As measured, RbBr (Fm-3m) has a highest zone-centre phonon of 88 cm⁻¹ (film, far-infrared transmission).
Q: What does PBE give for B1 rubidium bromide (under 1.5 GPa pressure) (remark: without LO-TO splitting)?
A: The highest zone-center phonon is 97 cm-1.

Q: What does r²SCAN give for NbBO4 [I41/amd] (remark: without LO-TO splitting)?
A: The highest zone-center phonon is 986 cm-1.